Formula & Space group & System & Theory & Result & measured \\
\hline
monoclinic bismuth mercury sulfide Bi$_{2}$HgS$_{4}$ & C2/m & - & r²SCAN+rVV10 & E$_{exf}$ per unit area 26.7 meV Å⁻²; exfoliation energy E$_{exf}$ (dispersion term omitted) 13.8 meV Å⁻² & - \\
tetragonal tungsten manganese boride W$_{2}$MnB$_{2}$ & P4/mbm & - & DFT (r2SCAN) & average volume per atom 10.6 A^3/atom & volume 10.58 Å³/atom (diffraction) \\
WRhCo2 & P4/mmm & - & DFT-PBEsol & electronic DOS in a window of about ±0.2 eV centered on the Fermi energy 0.673 states/eV per atom; average Fermi velocity 2.887 10⁵ m/s; spin polarization near the Fermi level -7.13 %; max. atomic spin moment m$_{s}$ 0.344 Bohr magnetons & - \\
monoclinic scandium copper phosphide ScCuP$_{2}$ & P2$_{1}$/m & - & DFT (r2SCAN) & average volume per atom 15.1 A^3/atom & - \\
RbLaO2 & R-3m & - & r²SCAN+rVV10 & E$_{form}$ -2.88 eV/atom & - \\
trigonal In$_{2}$AlSbAs$_{2}$ & P3m1 & neutral Al on the Sb site, 24-atom supercell & DFT-PBEsol & average outward displacement of the defect's nearest neighbors -0.105 Å; largest displacement of a host atom 0.166 Å & - \\
hexagonal Al(CO$_{3}$)F & P$\bar{6}$2c & - & DFT (r2SCAN) & ρ$_{calc}$ 2.38 g/cm^3; E$_{compound}$ − E$_{competing}$ phases 24 meV/atom; cohesion energy 5.87 eV/atom & - \\
zincblende GaP & F$\bar{4}$3m & -1.6% equibiaxial strain in (001) & DFT (r2SCAN) & hole effective mass m$_{h}$* harmonically averaged over directions 0.230 m₀; energy relative to the unstrained structure 5.050 meV/atom; average in-plane stress (tensile positive) -2.547 GPa & unstrained GaP (F-43m): hole mass 0.67 m_e (300 K) \\
GaAl2N3 & P3m1 & - & PBEsol on HSE06 bands + SOC & directionally averaged electron mobility at 300 K 477.7 cm² V⁻¹ s⁻¹; ab-plane electron mobility μ$_{e}$ at T = 300 K 475.4 cm² V⁻¹ s⁻¹; 300 K electron mobility along the crystallographic c-axis 482.2 cm² V⁻¹ s⁻¹; mean electron mobility in the plane of strain at 300 K 475.4 cm² V⁻¹ s⁻¹; electron mobility perpendicular to the strained plane at 300 K 482.2 cm² V⁻¹ s⁻¹; μ$_{h}$ (300 K, directional average) 31.55 cm² V⁻¹ s⁻¹ & - \\
Na2Si5B50O18 & P1 & - & r²SCAN+rVV10 & ρ$_{calc}$ 2.63 g/cm^3; E$_{compound}$ − E$_{competing}$ phases 55 meV/atom; cohesion energy 6.39 eV/atom & - \\
hexagonal scandium silicide Sc$_{5}$Si$_{3}$ & P6$_{3}$/mcm & - & DFT (r2SCAN) & v$_{F}$ 1.99 10⁵ m/s & - \\
orthorhombic lead titanium oxide Pb$_{2}$TiO$_{4}$ & Imm2 & - & vdW-DF-cx, at 0 K, by one route & spontaneous polarization 62.2 μC cm⁻² & - \\
orthorhombic W-Pt compound WPt & Pmma & - & DFT (r2SCAN) & E$_{form}$ -0.24 eV/atom & - \\
Zn3WN4 & I-42m & - & a calculation of effective masses (r²SCAN on LDA's structure, without spin-orbit coupling) & smallest principal effective mass of holes 1.15 m₀; hole effective mass in the heaviest direction 1.75 m₀; m*$_{DOS}$,h 4.09 m₀; separation ΔE between the top valence band and the next lower band at the hole band edge 1.11 eV; minimum energy spacing between the highest and second-highest valence bands near the band edge 0.16 eV; max(⟨m$_{e}$*⟩, ⟨m$_{h}$*⟩) 1.30 m₀ & - \\
AuAg & P4/mmm & - & DFT-PBEsol & bulk modulus B 148 GPa & - \\
cubic lithium thallium yttrium fluoride LiTl$_{2}$YF$_{6}$ & Fm$\bar{3}$m & - & r²SCAN+rVV10 & static dielectric constant ε$_{0}$ 32.2 & - \\
tetragonal potassium sodium copper oxide KNa$_{2}$CuO$_{2}$ & I4mm & 4 GPa & DFT (LDA) & average volume per atom 14.3 A^3/atom & - \\
FeSi-type RuSi & P2$_{1}$3 & - & DFT-PBEsol & frequency of the lowest Γ-point optical mode (negative values denote imaginary frequencies) 163.1 cm-1; lattice thermal conductivity at 300 K, averaged over x, y and z 15.12 W/mK; average κ$_{L}$ at 300 K (isotopically pure) 15.73 W/mK & - \\
rhombohedral lithium magnesium hafnium hydride LiMgHfH$_{5}$ & R3m & - & DFT (r2SCAN) & total magnetic moment per atom 0.00 μB/atom & - \\
tetragonal Ta$_{4}$SiB & P4/mcc & - & DFT (r2SCAN) & ρ$_{calc}$ 14.29 g/cm^3; E$_{compound}$ − E$_{competing}$ phases 13 meV/atom; cohesion energy 7.75 eV/atom; N(E$_{F}$) 0.34 per eV per atom & - \\
tetragonal WGeV & I4mm & - & SevenNet-l3i5 (machine-learned potential) & arithmetic mean of the Voigt and Reuss shear moduli 43.25 GPa; aggregate Young's modulus Y (VRH) 119.7 GPa; c$_{11}$ 258.0 GPa; c$_{12}$ 205.0 GPa; c$_{13}$ 148.7 GPa; c$_{33}$ 159.2 GPa & - \\
orthorhombic CuC$_{2}$N$_{3}$ & Cmcm & - & hybrid DFT (HSE06) & calculated energy band gap 3.46 eV & - \\
ScZnInC2 & P-4m2 & - & DFT-PBE & calculated direct band gap 0.300 eV & - \\
orthorhombic Sc-Co-Sn compound Sc$_{2}$CoSn$_{6}$ & Cmmm & - & DFT (r2SCAN) & ρ$_{calc}$ 7.13 g/cm^3; E$_{compound}$ − E$_{competing}$ phases 28 meV/atom; cohesion energy 3.88 eV/atom; N(E$_{F}$) 0.43 per eV per atom & - \\
tetragonal ordered Ga$_{0.5}$Al$_{0.5}$N & P4/mmm & - & PBEsol+D3 & average volume per atom 8.9 A^3/atom & - \\
cubic ordered PdIn$_{0.75}$Al$_{0.25}$ & Pm$\bar{3}$m & - & DFT (r2SCAN) & ρ$_{calc}$ 8.60 g/cm^3; E$_{compound}$ − E$_{competing}$ phases 366 meV/atom; cohesion energy 3.69 eV/atom; N(E$_{F}$) 0.37 per eV per atom & - \\
wurtzite InP & P63mc & - & DFT (LDA) & average volume per atom 24.9 A^3/atom & InP (F-43m): volume 25.41 Å³/atom (diffraction) \\
tetragonal iron gallium sulfide FeGa$_{2}$S$_{4}$ & I$\bar{4}$ & - & r²SCAN+rVV10 & total magnetic moment per atom 0.00 μB/atom & - \\
hcp Re & P63/mmc & +2.4% biaxial strain in the (0001) plane & DFT (r2SCAN) & frequency of the lowest Γ-point optical mode (negative values denote imaginary frequencies) 50.92 cm-1; phonon-limited basal-plane resistivity at 300 K 30.71 μΩ cm; c-axis electron-phonon resistivity at 300 K 21.28 μΩ cm; electron-phonon coupling parameter 1.164; electron mean free path λ (300 K) 2.692 nm & unstrained Re (P63/mmc): resistivity 17.5 μΩ cm (single crystal, in the basal plane, 275 K), electron–phonon coupling constant 0.46 (by McMillan's formula); unstrained Re (hcp, P63/mmc): resistivity 17.63 μΩ cm (single crystal, along c, 300 K) \\
delafossite InCuO$_{2}$ & - & - & r²SCAN+D3(BJ) & conduction-band effective mass 0.50 m₀ & - \\
monoclinic barium magnesium chloride Ba$_{2}$MgCl$_{6}$ & C2/m & - & r²SCAN+rVV10 & ρ$_{calc}$ 3.66 g/cm^3; E$_{compound}$ − E$_{competing}$ phases 35 meV/atom; cohesion energy 4.30 eV/atom & - \\
orthorhombic cesium copper oxide CsCuO & Cmcm & - & DFT (r2SCAN) & ρ$_{calc}$ 4.51 g/cm^3; E$_{compound}$ − E$_{competing}$ phases -57 meV/atom; cohesion energy 3.54 eV/atom & - \\